We ran r2SCAN on bismuth substituting for silver in RhAgF₆ (R3̄) (1/4 substitution) and found that its cell length a is 5.111 Å, its cell parameter along the c axis is 14.63 Å, its mean distance between the dopant and its 6 nearest neighbours is 2.281 Å and its relative change in volume per atom is 3.555 %.
When SrAl2O4 (P21) is measured, a = 8.444, b = 8.822, c = 5.16 Å (298 K, powder diffraction, on the paper's own axes). We ran revTPSS on SrAl₂O₄ (P2₁) and found that its cell length a is 5.178 Å, its b lattice parameter is 8.837 Å, its cell parameter along the c axis is 8.478 Å and its beta is 93.46 °.
When Rb3ClBr2 (P-3m1) (at 0.5 GPa) is calculated with r2SCAN, the cell length a is 4.772 Å, the cell parameter along the c axis is 11.70 Å, the volumetric mass density is 3.251 g/cm^3, the average nearest-neighbor distance is 3.358 Å and the average of the 6 shortest interatomic distances from the Rb site is 3.376 Å.
When unstrained MgTiO3 (geikielite, ilmenite type, R-3) is measured, the density is 3.896 g/cm³ (299 K, X-ray diffraction). When unstrained MgTiO3 (ilmenite, R-3) is measured, a = 5.054, c = 13.898 Å (ceramic, hexagonal setting, X-ray diffraction). When geikielite (MgTiO3) (R-3) (-4.5% uniaxial strain along [0001]) is calculated with r2SCAN, the cell length a is 5.101 Å, the cell parameter along the c axis is 13.24 Å, the volumetric mass density is 4.012 g/cm^3, the average nearest-neighbor distance is 1.904 Å, the d_min(Mg–first shell) is 2.024 Å and the longest center-to-vertex distance in the Mg coordination polyhedron is 2.124 Å.
We ran r2SCAN on ruthenium substituting for vanadium in mcbirneyite (Cu₃V₂O₈) (1/4 substitution) (remark: doubtful) and found that its cell length a is 5.173 Å, its b lattice parameter is 5.360 Å, its cell parameter along the c axis is 6.581 Å, its mean distance between the dopant and its 4 nearest neighbours is 1.795 Å and its relative change in volume per atom is 1.403 %.
We ran HSE06 on AsSeI (P2₁/c) (remark: it relaxed far from the starting structure) and found that its cell length a is 9.932 Å, its b lattice parameter is 4.335 Å, its cell parameter along the c axis is 14.330 Å and its beta is 135.89 °.
Experiment gives Mn2B (I4/mcm) a = 5.148, c = 4.208 Å (CuAl2 type, X-ray diffraction). We ran optB88-vdW on tetragonal Mn₂B and found that its cell length a is 5.062 Å and its cell parameter along the c axis is 4.143 Å.
When iodine substituting for tellurium in ZrInTe (P4/nmm) (1/8 substitution) is calculated with r2SCAN, the cell length a is 4.042 Å, the cell parameter along the c axis is 8.978 Å, the mean distance between the dopant and its 5 nearest neighbours is 3.094 Å and the relative change in volume per atom is 0.437 %.
When TiGaF₅ (C2/c) is calculated with PBEsol, the cell length a is 8.469 Å, the b lattice parameter is 7.461 Å and the cell parameter along the c axis is 7.508 Å.
When In₃AlP₂Sb₂ (Fmm2) is calculated with r2SCAN, the cell length a is 8.614 Å, the b lattice parameter is 8.687 Å and the cell parameter along the c axis is 12.26 Å.
In experiments on Sn2OF2 (C2/m), the density is 5.11 g/cm³ (single crystal, measured density). We ran PBEsol on Sn₂OF₂ (P4₂/nmc) and found that its cell length a is 7.815 Å, its cell parameter along the c axis is 5.517 Å, its volumetric mass density is 5.745 g/cm^3 and its average nearest-neighbor distance is 2.253 Å.
We ran r2SCAN on Sc₂IrCoGa₄ (Amm2) (-2% biaxial strain parallel to (001)) and found that its cell length a is 6.457 Å, its b lattice parameter is 4.005 Å, its cell parameter along the c axis is 9.728 Å, its volumetric mass density is 8.184 g/cm^3, its average nearest-neighbor distance is 2.523 Å and its d_min(Ir–first shell) is 2.518 Å.
We ran r2SCAN on InAl3P2As2 (Amm2) (+2.4% uniaxial strain along [100]) and found that its cell length a is 4.104 Å, its b lattice parameter is 8.042 Å, its cell parameter along the c axis is 11.22 Å, its volumetric mass density is 3.656 g/cm^3, its average nearest-neighbor distance is 2.434 Å and its d_min(P–first shell) is 2.397 Å.
As measured, Zr2Ir (I4/mcm) has a = 6.51 Å (polycrystal, powder X-ray diffraction). We ran r2SCAN on Zr₂Ir (I4/mcm) and found that its cell length a is 6.504 Å, its cell parameter along the c axis is 5.779 Å, its volumetric mass density is 10.18 g/cm^3 and its average nearest-neighbor distance is 2.805 Å.
We ran r2SCAN on phosphorus substituting for selenium in Zn₄S₃Se (P6₃mc) (1/6 substitution) and found that its cell length a is 3.841 Å, its cell parameter along the c axis is 25.31 Å, its mean distance between the dopant and its 4 nearest neighbours is 2.304 Å and its relative change in volume per atom is -0.605 %.
When HfNi₄S₄ (I4̄2m) (-0.5% biaxial strain parallel to (110)) is calculated with r2SCAN, the cell length a is 5.332 Å, the cell parameter along the c axis is 10.36 Å, the volumetric mass density is 6.105 g/cm^3, the average nearest-neighbor distance is 2.215 Å, the d_min(Hf–first shell) is 2.387 Å and the longest center-to-vertex distance in the Hf coordination polyhedron is 2.666 Å.
We ran PBEsol on germanium substituting for silicon (site 3 of 3) in Mn₃Fe₈Si₅ (Pm3̄m) (10% Ge-doped) and found that its cell length a is 5.518 Å, its mean distance between the dopant and its 8 nearest neighbours is 2.411 Å and its relative change in volume per atom is 0.685 %.
When InGa2 (I4/mmm) is calculated with r2SCAN (remark: doubtful: the k-mesh, or the interpolation on it, may be too coarse), the cell length a is 3.141 Å and the cell parameter along the c axis is 12.60 Å.
When C12H12Cl4AuN2 (P-1) (at 2 GPa) is calculated with r²SCAN+D3(BJ), the cell length a is 6.441 Å, the b lattice parameter is 7.222 Å, the cell parameter along the c axis is 8.075 Å, the volumetric mass density is 2.655 g/cm^3, the average nearest-neighbor distance is 1.300 Å and the d_min(C–first shell) is 1.077 Å.
Experiment gives NbCo2 (Fd-3m) a = 6.74 Å (Cu2Mg type (C15)). When NbCo₂ (Fd3̄m) is calculated with PBEsol, the cell length a is 6.646 Å, the volumetric mass density is 9.540 g/cm^3, the average nearest-neighbor distance is 2.485 Å and the average distance from Co to its 6 nearest neighbors is 2.350 Å.
We ran r2SCAN on RbZnP (P6̄m2) and found that its cell length a is 4.077 Å and its cell parameter along the c axis is 5.441 Å.
When L21 Ru₂VGe is calculated with PBEsol, the cell length a is 5.954 Å.
When In₃Al₂GaN₅As (Cm) is calculated with r2SCAN, the cell length a is 13.06 Å, the b lattice parameter is 3.404 Å, the cell parameter along the c axis is 8.321 Å, the volumetric mass density is 5.756 g/cm^3, the average nearest-neighbor distance is 2.039 Å and the interaxial angle β in the conventional cell is 107.0 °.
When AgCuIn (I4mm) is calculated with PBEsol, the cell length a is 3.318 Å, the cell parameter along the c axis is 8.975 Å, the volumetric mass density is 9.620 g/cm^3 and the average nearest-neighbor distance is 2.728 Å.
Measurements on LiFePO4 (Pnma) find a = 10.343, b = 6.018, c = 4.701 Å (olivine (triphylite), 300 K, Pnma setting, powder XRD, on the paper's own axes). When LiFePO₄ (Pnma) is calculated with LDA, the cell length a is 10.044 Å, the b lattice parameter is 5.868 Å and the cell parameter along the c axis is 4.615 Å.
Experimentally, Tl6SI4 (P4/mnc) has a = 9.176, c = 9.588 Å (293 K, diffraction). When Tl₆SI₄ (P4/mnc) is calculated with HSE06+D3, the cell length a is 9.007 Å and the cell parameter along the c axis is 9.520 Å.
Experiment gives unstrained MoC (γ, WC type, P-6m2) a = 2.9, c = 2.82 Å (phase in sintered diamond-Mo composite, X-ray diffraction). Experiment gives unstrained MoC (γ, hexagonal, P-6m2) a density of 8.7 g/cm³. When γ-MoC (P-6m2) (+0.75% biaxial strain in the (0001) plane) is calculated with r2SCAN, the cell length a is 2.933 Å, the cell parameter along the c axis is 2.809 Å, the volumetric mass density is 8.567 g/cm^3, the average nearest-neighbor distance is 2.200 Å, the d_min(Mo–first shell) is 2.200 Å and the longest center-to-vertex distance in the Mo coordination polyhedron is 2.200 Å.
Measurements on B6P (R-3m) find a = 5.984, c = 11.85 Å (rhombohedral, hexagonal axes). We ran PBE+D3 on B₆P (R3̄m) and found that its cell length a is 5.954 Å and its cell parameter along the c axis is 11.751 Å.
When PdCoNiAuIn₆ (Pm) is calculated with r2SCAN, the cell length a is 5.496 Å, the b lattice parameter is 4.503 Å, the cell parameter along the c axis is 7.806 Å, the volumetric mass density is 9.543 g/cm^3, the average nearest-neighbor distance is 2.705 Å and the interaxial angle β in the conventional cell is 90.91 °.
We ran r2SCAN on nickel substituting for palladium in Y₃Ir₂Pd (C2/m) (1/4 substitution) and found that its cell length a is 4.902 Å, its b lattice parameter is 14.71 Å, its cell parameter along the c axis is 3.363 Å, its mean distance between the dopant and its 14 nearest neighbours is 3.161 Å and its relative change in volume per atom is -0.764 %.
We ran r2SCAN on a 2D sheet of Ga₂SeS and found that its cell length a is 3.679 Å, its average nearest-neighbor distance is 2.399 Å and its thickness excluding van der Waals radii is 4.667 Å.
When ScAlCO (P6₃mc) (uniaxially strained by +1.6% along [11̄00]) is calculated with r2SCAN, the cell length a is 3.285 Å, the cell parameter along the c axis is 10.16 Å, the volumetric mass density is 3.530 g/cm^3, the average nearest-neighbor distance is 1.951 Å, the d_min(C–first shell) is 2.040 Å and the longest center-to-vertex distance in the C coordination polyhedron is 2.059 Å.